MgHf2C (space group R3m) by PBEsol+SOC => D(E) averaged from about 0.2 eV below to about 0.2 eV above E_F 0.613 states/eV per atom
AuCuPdMg3Y3 (space group No. 174) by r2SCAN => bare conduction-electron plasma energy E_p 3.91 eV, minimum unscreened ħω_p over polarizations 3.31 eV, energy of the lowest-lying plasmon 11.72 eV, plasmonic FOM (−Re ε/Im ε) at 633 nm 0.56, α_s (opaque sample) 34 %, fraction of daylight transmitted by a 10-nm-thick film 29 %
barium tantalum fluoride (BaTaF7) (space group No. 205), V_F, Wyckoff position 24d at (0.1, 0.13, 0.77) by HSE06 => (+1/0) level relative to the valence band maximum 6.64 eV, (+1/0) level's depth below the conduction band minimum 1.42 eV
AlInAs2(112) [P-4m2] [zincblende (110)]/lutetium oxide (110) [Ia-3] stack by r²SCAN+rVV10 with HSE06 band edges => valence band lineup (AlInAs2 measured from Lu2O3) 2.39 eV, conduction band lineup (AlInAs2 measured from Lu2O3) -1.93 eV
δ-gallium selenide (space group No. 186), uniaxial [11-20] strain of +2%, laterally clamped by TASK => calculated bandgap 2.03 eV [expt.: GaSe (P63mc): band gap 3.0 eV (film, 2 layers, 77 K, scanning tunnelling spectroscopy)]
In2B3N4As (space group No. 44), +4.5% (001) biaxial strain by r²SCAN+D3(BJ) => strain energy per atom 45.13 meV atom⁻¹, mean biaxial stress (tension positive) 13.46 GPa
HgSnSeTe (space group P63mc), at 1.5 GPa by HSE06 => calculated bandgap 0.35 eV
Hg2CdTe2S (space group Cmc21) by HSE06+SOC => σ/τ at zero doping and T = 300 K 0.00012 ×10¹⁸ per Ω m s, σ/τ at zero doping and T = 600 K 0.033 ×10¹⁸ per Ω m s, σ/τ at zero doping and T = 900 K 0.27 ×10¹⁸ per Ω m s
intermetallic YCo2In (space group No. 51) by r²SCAN+DMFT at 600 K with a fixed double counting, paramagnetic => PM-state E_gap (DMFT) 0.0 eV, instantaneous local moment from dynamical mean-field theory 1.537 Bohr magnetons, long-lived local magnetic moment (DMFT) 0.64 Bohr magnetons
sellaite (magnesium fluoride) by GW (G0W0 from r²SCAN) => calculated min. direct gap 12.57 eV, quasiparticle weight at the valence band maximum 0.83, Z_CBM 0.90 [expt.: band gap 12.0 eV]
lanthanum gallium germanide (La3GaGe) (space group No. 59) by r2SCAN => V_zz(Ga) -5.89 ×10²¹ V/m², η_Q(Ga) 0.10, unsigned quadrupole coupling constant (QCC) of Ga 24.3 MHz, frequency of the uppermost Ga NQR line 12.2 MHz, V_zz(Ge) -5.88 ×10²¹ V/m², η_Q(Ge) 0.44
intermetallic Co5Pt4 (space group No. 139) by r2SCAN => mean atoms-in-molecules (AIM) charge on Co 0.44 e, mean atoms-in-molecules (AIM) charge on Pt -0.55 e